First-principles data

1. MgIrRhAl (space group F-43m), +1% biaxial strain in the (001) plane: DFT-PBEsol DOS within ~0.2 eV of EF 0.267 states/eV per atom, mean Fermi speed 9.224 10⁵ m/s, strain energy per atom 2.836 meV atom⁻¹, direction-averaged in-plane stress σip (positive for tension) 3.372 GPa
2. Ni₃In (space group Pm-3m), -2.4% uniaxial strain along [001]: r²SCAN+rVV10 DOS within ~0.2 eV of EF 0.694 states/eV per atom, mean Fermi speed 2.922 10⁵ m/s, spin polarisation near the Fermi level -63.70 %, largest atomic spin magnetic moment 0.373 μ_B
3. SnGeSi (space group P-3m1), +1.8% shear strain between [11-20] and [1-100]: DFT-PBEsol DOS within ~0.2 eV of EF 0.059 states/eV per atom, strain energy per atom 1.003 meV atom⁻¹, shear stress τ 0.680 GPa
4. Ag7Cu (space group P4/mmm), +2% biaxial strain in the (110) plane: mBEEF DOS within ~0.2 eV of EF 0.273 states/eV per atom
5. Ni₃AgSb₂Bi (space group Cm): optPBE-vdW DOS within ~0.2 eV of EF 0.446 states/eV per atom
6. MnGaSi (space group I4/mmm): MGGAC DOS within ~0.2 eV of EF 0.404 states/eV per atom
7. Sr₂BaAl (space group P4mm), on the lattice of Sr2CaAl: DFT-PBEsol DOS within ~0.2 eV of EF 0.932 states/eV per atom, mean Fermi speed 2.550 10⁵ m/s
8. UMoC₂ (space group Pnma), (001)-oriented surface, 5.5 Å film: DFT (r2SCAN) DOS within ~0.2 eV of EF 1.016 states/eV per atom
9. Ta₃Co₂Cu (space group P-3m1): DFT-PBEsol DOS within ~0.2 eV of EF 0.778 states/eV per atom, G_VRH 54.07 GPa, Young's modulus E in the Hill approximation 149.8 GPa, elastic modulus C11 314.3 GPa, elastic modulus C12 198.8 GPa, elastic modulus C13 144.4 GPa
10. TiAuZn2 (space group F-43m), on the lattice of TiPdZn2: DFT-PBEsol DOS within ~0.2 eV of EF 0.470 states/eV per atom, mean Fermi speed 4.172 10⁵ m/s, Drude plasma energy ħω_p averaged over directions 4.439 eV, mean ρ0 × λ over crystal directions 12.44 10⁻¹⁶ Ω m²
11. CoIn₂ (space group Cmc2₁), at 7.5 GPa: hybrid DFT (HSE06) DOS within ~0.2 eV of EF 0.281 states/eV per atom
12. Ag₃BiSe₄ (space group C2/m): OFR2 DOS within ~0.2 eV of EF 0.396 states/eV per atom
13. Si₂C₃ (space group R3m), at 2 GPa: GFN1-xTB (tight binding) (remark: doubtful: it relaxed to a cell whose proportions differ from the given one's by over 8%) DOS within ~0.2 eV of EF 0.114 states/eV per atom
14. ZrCoZn (space group Cmcm), -0.8% uniaxial strain along [001]: hybrid DFT (HSE06) DOS within ~0.2 eV of EF 0.407 states/eV per atom, strain energy per atom 0.547 meV atom⁻¹, uniaxial stress σ (positive in tension) -1.426 GPa
15. ZrNiSi₃ (space group Cmmm), at 12 GPa: hybrid DFT (HSE06) DOS within ~0.2 eV of EF 0.160 states/eV per atom
16. TiNbAgAl5 (space group P4/mmm), on the lattice of TiNbCuAl5: hybrid DFT (HSE06) DOS within ~0.2 eV of EF 0.494 states/eV per atom
17. NbRuIrCo (space group Pmmm), at 3 GPa: HISS DOS within ~0.2 eV of EF 0.404 states/eV per atom, mean Fermi speed 6.640 10⁵ m/s
18. Pd₂PtSn (space group P4/mmm), -4.5% biaxial strain in the (001) plane: MS-B86bl DOS within ~0.2 eV of EF 0.237 states/eV per atom, mean Fermi speed 3.343 10⁵ m/s, strain energy per atom 64.53 meV atom⁻¹, direction-averaged in-plane stress σip (positive for tension) -15.12 GPa
19. Bi₂S₂Te (space group I4/mmm): TPSS DOS within ~0.2 eV of EF 0.373 states/eV per atom
20. Ti₄CN₃ (space group Cmmm): TM DOS within ~0.2 eV of EF 0.368 states/eV per atom
21. V5Ru (space group Cmmm): DFT (r2SCAN) DOS within ~0.2 eV of EF 0.967 states/eV per atom, Drude plasma energy ħω_p averaged over directions 6.068 eV, mean ρ0 × λ over crystal directions 6.417 10⁻¹⁶ Ω m²
22. Ba2NiOsO6 (space group Fm-3m): DFT-PBEsol (remark: doubtful) DOS within ~0.2 eV of EF 0.592 states/eV per atom, largest atomic spin magnetic moment 1.575 μ_B; vs measured: ordered moment = 2.13 μB (for Ni, 5 K, neutron powder diffraction in 45 kOe)
23. Sc₄Cu₃Pd (space group Cmmm): DFT-PBEsol DOS within ~0.2 eV of EF 0.707 states/eV per atom
24. PtCu₆Ga (space group P-6m2): r²SCAN-L (remark: doubtful) DOS within ~0.2 eV of EF 0.332 states/eV per atom
25. PtCu₆In (space group P-6m2): DFT (r2SCAN) DOS within ~0.2 eV of EF 0.328 states/eV per atom
26. NiAu2Zn (space group Pmmm): r²SCAN+rVV10 DOS within ~0.2 eV of EF 0.471 states/eV per atom, mean Fermi speed 6.309 10⁵ m/s
27. Zr2CoNi3Ge3 (space group Amm2), +2% biaxial strain in the (001) plane: OFR2 DOS within ~0.2 eV of EF 0.727 states/eV per atom
28. BaCu₂Al (space group R-3m): HSEsol DOS within ~0.2 eV of EF 0.444 states/eV per atom, mean Fermi speed 6.588 10⁵ m/s
29. NbAl (space group P2₁/m), on the lattice of VAl: DFT (r2SCAN) DOS within ~0.2 eV of EF 0.549 states/eV per atom, mean Fermi speed 4.293 10⁵ m/s, Drude plasma energy ħω_p averaged over directions 5.245 eV, mean ρ0 × λ over crystal directions 9.910 10⁻¹⁶ Ω m²
30. IrAuIn₂ (space group Pmmm): LDA (VWN) DOS within ~0.2 eV of EF 0.417 states/eV per atom, mean Fermi speed 6.806 10⁵ m/s
31. Sn₂Si₃C₄Ge (space group R3m), at 1.5 GPa: r²SCAN+SOC DOS within ~0.2 eV of EF 0.097 states/eV per atom
32. MgZr₃ (space group P-6m2): DFT (LDA) DOS within ~0.2 eV of EF 0.877 states/eV per atom, mean Fermi speed 3.440 10⁵ m/s